DFT results

MoGa2B [Pmmm] was studied in r2SCAN, where its density ρ equals 6.42 g/cc, its E$_{hull}$ (compound itself excluded from the hull) equals 165 meV per atom, its cohesive energy per atom equals 4.49 eV atom⁻¹ and its electronic density of states at the Fermi level N(E$_F$) equals 0.40 per eV per atom.
Within WC, hexagonal Fe$_4$SnC$_2$Se [P-6m2, #187] (in the unit cell of V$_4$SnC$_2$Se) is found to have a DOS within ~0.2 eV of E$_F$ of 0.934 states/eV per atom, a spin polarization around the Fermi energy of -41.15 % and a maximum atom-resolved spin moment of 2.032 μB.
NiAl(110)/HfSi(210) was studied in r²SCAN+rVV10, where its work of separation equals 2.80 J m-2, its work of adhesion (lesser of the work of separation and twice the metal surface energy) equals 2.80 J m-2, its Young–Dupré contact angle equals 66 degrees and its interfacial spacing d equals 1.78 Å.
Within r2SCAN, SrCa2LaCo [P4/mmm] is found to have a Curie–Weiss θ of 182 K.
monoclinic Sr$_2$ZnTeO$_6$ [C2/m, #12] was studied in r2SCAN, where its dE_g/dP equals 51.9 meV/GPa, its calculated band gap volume deformation potential equals -7.31 eV, its calculated logarithmic volume derivative of the minimum direct bandgap equals -7.26 eV and its modulus of hydrostatic compression equals 141 GPa.
orthorhombic Sr$_4$GaTaO$_8$ [Cmmm, #65] (for T = 300 K) was studied in r2SCAN, where its lattice contribution to the thermal conductivity parallel to a equals 3.9 W/m-K, its lattice thermal conductivity κ$_l$ in the b direction equals 2.8 W/m-K and its lattice thermal conductivity along the c axis equals 3.5 W/m-K.
orthorhombic La$_4$SiO$_8$ [Pnma, #62] (for T = 300 K) was studied in r2SCAN, where its lattice thermal conductivity equals 2.2 W/m-K, its lattice thermal conductivity κ$_l$ in the absence of isotopic disorder equals 2.2 W/m-K, its κ$_{ph}$ with boundary scattering for 100 nm grains equals 1.8 W/m-K, its lattice thermal diffusivity equals 1.0 mm²/s, its isochoric heat capacity per unit volume equals 2.13 MJ/(m³ K) and its heat-capacity-weighted anharmonic linewidth (% of frequency) equals 2.3.
CrTa2Se4 [C2/m] was studied in HSE06, where its calculated E$_{gap}$ equals 0.00 eV.
Within r2SCAN, tetragonal AuNpN [P4/nmm, #129] is found to have a ρλ product along the least favorable axis of 228 ×10⁻¹⁶ Ω m² and a transport spin polarization of 61 %.
Within HSEsol, tetragonal CaCu$_2$SiSe$_4$ [I-42m, #121] (in the unit cell of CaCu$_2$SiS$_4$) is found to have a calculated E$_{gap}$ of 2.12 eV.
Within AM05, NaCl-type BaO is found to have a G$_{VRH}$ of 40.89 GPa, a polycrystalline Young's modulus (Hill) of 103.7 GPa, a c$_{11}$ of 135.5 GPa, a c$_{12}$ of 44.27 GPa and a c$_{44}$ of 38.01 GPa. Measurements on it find a shear modulus of 35.37 GPa (rock salt, 298 K, adiabatic, Hill average of single-crystal constants, ultrasonic pulse), a C11 of 125.7 GPa (single crystal, 293 K, ultrasonic), a C12 of 48.1 GPa (single crystal, 293 K, ultrasonic) and a C44 of 34.4 GPa (cubic, single crystal, 298 K).
SiSe2 [P3221] was studied in r²SCAN+D4, where its atomic volume equals 25.1 A^3/atom. Experiment gives SiSe2 (Ibam) a volume of 28.28 Å³/atom (diffraction).
Within r²SCAN+rVV10, rhombohedral Sr$_6$Yb$_2$As$_2$Te$_5$ [R-3m, #166] is found to have a bulk modulus B$_0$ of 39 GPa.
tetragonal LaPt$_2$CuAl [I-4m2, #119] was studied in r2SCAN, where its shear elastic modulus equals 23.9 GPa, its Young modulus equals 67.5 GPa, its Poisson's ratio σ equals 0.41, its density ρ equals 10.8 g/cc, its modulus of hydrostatic compression equals 123 GPa and its universal anisotropy index A^U equals 0.58.
glycine silver nitrate [P2₁/c, No. 14] was studied in r²SCAN+rVV10, where its E_above_hull equals 376 meV per atom, its cohesive energy per atom equals 4.15 eV atom⁻¹ and its density ρ equals 3.00 g/cc.
orthorhombic Ti$_4$W$_2$Ge$_5$ [Ibam, #72] was studied in r2SCAN, where its free-carrier plasma frequency equals 2.33 eV, its root-mean-square Fermi velocity equals 2.65 ×10⁵ m/s, its ρ$_{0λ}$ product equals 25.8 ×10⁻¹⁶ Ω m², its plasma frequency along the direction where it is lowest equals 1.81 eV, its ω$_p$,max equals 2.82 eV and its ρλ product along the best axis equals 19.4 ×10⁻¹⁶ Ω m².
triclinic Cs$_2$AcPu$_2$O$_7$ [P1, #1] was studied in r²SCAN shifted to the HSE06 gap, where its refractive index at 589 nm in a direction 5° from the b axis equals 1.98, its n(589 nm) at 5° from the a axis equals 2.07 and its RI (λ = 589 nm, ⊥ ab plane) equals 2.24.
Within PBEsol+DMFT, orthorhombic TiMnPdCd [Pmmm, #47] is found to have a largest long-lived d-shell local moment in the paramagnetic state of 1.966 μB, a largest instantaneous d-electron local moment of 2.707 μB and a ratio of the quasiparticle effective mass to the band mass of 3.224.
Within r2SCAN, delta′-NbN [P63/mmc] (at 300 K) (remark: metallic, and in good metals electrons carry most of the heat; the lattice part leaves out scattering by electrons, so may be too high) is found to have a Wiedemann–Franz estimate of κ$_e$ at room temperature of 41 W/m-K, a lattice contribution to the thermal conductivity parallel to a of 160 W/m-K, a lattice thermal conductivity κ$_l$ in the b direction of 160 W/m-K and a lattice thermal conductivity along the c axis of 130 W/m-K. When NbN (cubic, Fm-3m) is measured, the thermal conductivity is 4.3 W/(m K).
Within r2SCAN, orthorhombic MnCo$_2$ [Cmcm, #63] is found to have a Bader partial charge averaged over Mn sites of 0.45 e and a Bader partial charge averaged over Co sites of -0.22 e.
orthorhombic Hf$_3$NbN$_4$ [Fmmm, #69] was studied in optPBE-vdW (remark: doubtful: it includes the strain energy of another functional's geometry), where its total-energy difference E − E(ordered Pmmm) equals -7.536 meV per atom.
triclinic TeI$_4$ [P-1, #2] was studied in r²SCAN+D3(BJ), where its calculated widest gap in the density of states around E$_F$ equals 1.201 eV and its calculated HOMO-LUMO gap equals 1.201 eV.
Within r²SCAN+U, orthorhombic Ra$_2$GdCu$_2$CoO$_7$ [Pmmm, #47] is found to have an EFG V$_{zz}$ (Cu) of -7.48 ×10²¹ V/m², an EFG asymmetry parameter η at the Cu site of 0.03, a size of the Cu NMR quadrupolar coupling C$_Q$ of 39.8 MHz, a Cu NQR frequency ν$_{NQR}$ (highest line) of 19.9 MHz, an EFG V$_{zz}$ (Co) of -12.2 ×10²¹ V/m² and an EFG asymmetry parameter η at the Co site of 0.52.
triclinic C$_6$H$_6$Cl$_2$N$_2$O [P-1, #2] was studied in N12 (remark: doubtful: it includes the strain energy of another functional's geometry), where its formation enthalpy equals -0.23 eV atom⁻¹.